When SrHg2Ge2 (#139) is calculated with r²SCAN, the calculated band gap is 0.00 eV.
When AlBP2 (#156) (uniaxially strained by +3% along [1-100]) is calculated with PBEsol, the bulk modulus is 100 GPa.
When LiCuGe (P4/nmm) is calculated with r²SCAN, the density is 5.03 g/cm³, the cohesive energy is 3.26 eV/atom and the states at Fermi level is 0.406 per eV per atom.
When Mg4Ir10CoNiB4 (P4/m) is calculated with LDA, the net moment is 0.11 μB per atom.
We ran PET-OMAD-S (machine-learned potential) on Na3LiBr4 (#221) and found that its shear modulus (Hill average) is 13.33 GPa, its Young's modulus (Hill average) is 33.26 GPa, its highest zone-centre vibration of the computed cell is 167.0 cm⁻¹, its Poisson's ratio (Hill average) is 0.248, its longitudinal speed of sound in a polycrystal is 3.459 km/s and its transverse speed of sound in a polycrystal is 2.003 km/s.
We ran r²SCAN on NaRh4As3 (P4/mmm) (no spin) and found that its density is 8.19 g/cm³, its cohesive energy is 4.51 eV/atom and its states at Fermi level is 0.24 per eV per atom.
We ran r²SCAN+rVV10 on Ba2BiI (R-3m) and found that its volume is 46.1 Å³ per atom.
We ran PBEsol on CaPbSe2 (P4/mmm) and found that its volume is 27.1 Å³ per atom.
We ran HSE06 on AgPtO3 (#65) and found that its calculated band gap is 0.00 eV.
We ran r²SCAN on KAuSb (#59) and found that its volume is 32.3 Å³ per atom.
We ran optB88-vdW on an ultrathin sheet of NbWS4 (#51) (2-layer stack) and found that its cleavage energy is 0.47 J/m².
We ran r²SCAN on MnFe(CN)6 (Fm-3m) and found that its volume is 17.2 Å³ per atom.
When CrGeO4 (#109) is calculated with r²SCAN+U, the density is 5.56 g/cm³ and the states at Fermi level is 0.04 per eV per atom.
We ran PBE+D3(BJ) on an ultrathin sheet of CuSnO2 (#99) (thickness 1 layer) (remark: doubtful) and found that its cleavage energy is 0.36 J/m².
When ScCo2Si2 (I4/mmm) is calculated with r²SCAN+rVV10, the density is 5.47 g/cm³, the energy above competing phases is -52 meV/atom, the cohesive energy is 5.50 eV/atom and the states at Fermi level is 0.41 per eV per atom.
When Ca2ZnN2 (I4/mmm) is calculated with PBEsol, the lowest optical phonon at the zone centre (negative if imaginary) is 160.9 cm⁻¹, the mean lattice thermal conductivity at 300 K is 11.36 W/(m K), the lattice thermal conductivity across the c axis at 300 K is 9.962 W/(m K), the lattice thermal conductivity along the c axis at 300 K is 14.16 W/(m K) and the mean lattice thermal conductivity at 300 K with a single isotope of each element is 12.11 W/(m K).
When beta-BiI (#12) (ε_biax = +4.5% in the (001) plane) is calculated with r²SCAN+rVV10, the calculated smallest direct gap is 0.559 eV. In experiments on BiI (C2/m), the band gap is 0.14 eV (ARPES on cleaved).
When BaSi (Cmcm) is calculated with PBEsol (remark: doubtful), the mean Fermi velocity is 2.806 10⁵ m/s.
When the (331) surface of CaLuPd2 (Fm-3m) is calculated with r²SCAN, the surface energy is 1.00 J/m².
When Ta2WCN2 (#156) is calculated with r²SCAN, the energy of formation is -0.90 eV per atom.
We ran r²SCAN on CsNp2O7 (#129) and found that its density is 6.45 g/cm³, its energy above competing phases is 37 meV/atom and its cohesive energy is 5.63 eV/atom.
When GdFe2H6 (#216) is calculated with HSE06, the largest atomic moment is 6.92 μB, the magnetisation is 0.64 T and the lead of parallel spins over the best other order is -14 meV per magnetic atom.
We ran LDA on YTiGa (#129) and found that its volume is 20.2 Å³ per atom.
When Li2C (#12) is calculated with r²SCAN, the calculated band gap is 0.00 eV.
When Al2PSb (#115) is calculated with PBEsol, the elastic constant C13 is 50.50 GPa, the elastic constant C33 is 100.1 GPa, the elastic constant C44 is 45.11 GPa, the Poisson's ratio (Hill average) is 0.273, the Vickers hardness (empirical estimate) is 5.434 GPa and the longitudinal speed of sound in a polycrystal is 5.734 km/s.
We ran MEAM (force field) on C (#227) (uniaxially strained by -0.8% along [001]) and found that its energy relative to the unstrained cell is 0.449 meV/atom and its uniaxial stress, positive in tension is -3.180 GPa.
We ran PBEsol on InGa2AlP4 (#115) (remark: without LO-TO splitting) and found that its top optical phonon is 437 cm⁻¹.
We ran HSE06 on AlO(OH) (Cmc21) and found that its calculated least direct gap is 7.24 eV.
When Ni3(TeO3)2Br2 (#166) is calculated with r²SCAN+rVV10, the net moment is 0.00 μB per atom.
We ran r²SCAN on kagome CoSn (remark: the magnetic order is undecided) and found that its magnetisation is 0.00 T, its size of the spin polarisation at Fermi level is 0.0 % and its lead of parallel spins over the best other order is -2.3 meV per magnetic atom.
We ran r²SCAN+rVV10 on WB2PS3 (#164) and found that its energy of formation is -0.53 eV per atom.
We ran PBE+D3(BJ) on an ultrathin sheet of NiClBr (#160) (2-layer stack) and found that its cleavage energy is 0.27 J/m².